ZrNiCu4 [F-43m] | DFT-r2SCAN | colour parameter L*: 82 | a* value: 5 | b*: 6 | C* (CIELAB color): 8
Li6CoF8 [Fm-3m, no. 225] | r2SCAN+U | ΔH_f: -2.97 eV per atom
Cs3TeF [Pm-3m] | r2SCAN+rVV10 | number of electrons in occupied 2p states per F atom: 5.9 | occupied F 2p band center relative to the valence band maximum: -4.05 eV
ScZrBi [I4/mmm] | DFT-PBEsol | net spin moment: 0.00 μB/atom
HfS3 [P21/m, no. 11] | DD-r2SCANH | calculated maximum gap around the Fermi energy: 2.235 eV | calculated ε(lowest unoccupied) − ε(highest occupied): 2.235 eV [lab value: optical gap = 2.8 eV (ZrSe3 type, optical absorption)]
crystalline Ni3Al/a-HfSiO4 gate stack | r2SCAN with HSE06 band edges (remark: a learned potential made the glass; doubtful) | p-type Schottky barrier height: 4.11 eV
YV2Sn2 [I4/mmm] | DFT-HSE06 | ΔH_f: -0.26 eV per atom
Nb3Fe/a-SiO2 gate stack | DFT-r2SCAN (remark: a learned potential made the glass) | effective work function: 3.96 eV | workfunction of the detached gate metal: 3.75 eV | unrelaxed interfacial separation energy per unit area: 2.10 J/m2
Ca3Rh2Ge3O12 garnet | DFT-r2SCAN | Pugh's ratio B/G: 2.17 | longitudinal wave speed c_L: 6.74 km/s | transverse elastic wave velocity v_t: 3.60 km/s | average speed of sound: 4.02 km/s | Debye temperature T_D: 526 K | minimum lattice thermal conductivity: 1.5 W m⁻¹ K⁻¹
ordered Rb0.5Cs0.5ScSe2 [P-6m2, no. 187] | PET-MAD-S 1.6 (machine-learned potential) | G_VRH: 26.66 GPa | polycrystalline Young's modulus (Hill): 65.62 GPa | C11: 76.11 GPa | C12: 23.28 GPa | C13: 21.50 GPa | C33: 80.86 GPa
C [R-3m, no. 166], shear strain of +1.2% between the [1-100] and [0001] directions | DFT (LDA) | E_strain: -0.041 meV/atom | stress in shear: -0.065 GPa
Sc2Re [Pm, no. 6] | DFT-r2SCAN | ΔH_f: -0.15 eV per atom
2H-WS2 [P63/mmc, no. 194], H_i-Cl_S associate | DFT-HSE06 (remark: shallow levels aren't counted) | q_max (most positive stable charge): 2 e | q_min (most negative stable charge): -1 e
Ti5Rh6Sn [Immm, no. 71], tin-119 Mössbauer spectra | DFT-r2SCAN | chemical isomer shift of tin relative to SnO2 or CaSnO3: 1.35 mm/s | electric quadrupole splitting at the tin nucleus: -0.36 mm/s | electric field gradient (EFG) V_zz at tin nuclei: 3.94 ×10²¹ V/m² | asymmetry parameter η of the Sn EFG tensor: 0.77
chalcopyrite MgSnAs2, Sn_i defect | DFT-HSE06 (remark: further charges may be stable) | (2+/+) double donor level above the valence band: 0.99 eV | (2+/+) double donor level below the conduction band: 0.31 eV | (+/0) donor level above the valence band: 1.16 eV | donor ionization energy (+/0): 0.13 eV
cubic CdTe(110)/cubic ZrO2(110) heterointerface | r2SCAN+rVV10 with HSE06 band edges | valence band discontinuity ΔE_v (positive if higher in CdTe): 2.59 eV | conduction band discontinuity ΔE_c (positive if higher in CdTe): -1.11 eV
Y2FeRu3 [R-3m] | DFT-r2SCAN | Drude plasma frequency: 3.65 eV | √⟨v_F²⟩: 3.46 ×10⁵ m/s | ρ_0 × λ: 14.9 ×10⁻¹⁶ Ω m² | ħω_p,min: 3.02 eV | largest principal plasma frequency: 3.93 eV | product of resistivity and electron mean free path along the most favourable axis: 13.4 ×10⁻¹⁶ Ω m²
Ba2RuAgN [P4/mmm, no. 123], ruthenium-99 Mössbauer spectra | r2SCAN+rVV10 | Ru isomer shift relative to Ru metal: 0.08 mm/s | Ru Mössbauer quadrupole coupling constant e²qQ: -1.77 mm/s | electric field gradient (EFG) V_zz at ruthenium nuclei: -22.9 ×10²¹ V/m² | asymmetry parameter η of the Ru EFG tensor: 0.00
CsRb2Ag3Sb2 [R-3m] | DFT-HSE06 | calculated minimum direct band gap: 1.86 eV | calculated band gap with SOC: 1.64 eV
LiLaNi [Pnma] | DFT-PBEsol | G: 18 GPa | tensile modulus: 47 GPa
CuTi4S8 [F-43m, no. 216] | DFT-r2SCAN | ħω_p: 2.1 eV | ⟨v_F²⟩^(1/2): 0.27 ×10⁶ m/s | total DOS at the Fermi level (both spins): 0.44 per eV per atom | λ: 0.50 | transport electron-phonon coupling constant: 0.53 | phonon energy ħω where cumulative λ_tr(ω) reaches λ_tr/2: 24 meV
CsPrHgSe3 [Cmcm], at 300 K | r2SCAN+rVV10 | median heat-carrier speed in the least thermally conductive direction: 1.0 km/s | median relaxation time τ of the heat carriers in the most thermally resistive direction: 18 ps
Ag10PtAu [Fmmm, no. 69], (100) biaxial strain, ε = +1.5% | DFT-HSE06 | cell volume per atom: 17.7 Å³/atom
Bi2O3 [P-3m1, no. 164] | DFT-r2SCAN | cell volume per atom: 15.3 Å³/atom [lab value: Bi2O3 (P-421c): volume = 16.91 Å³/atom (diffraction)]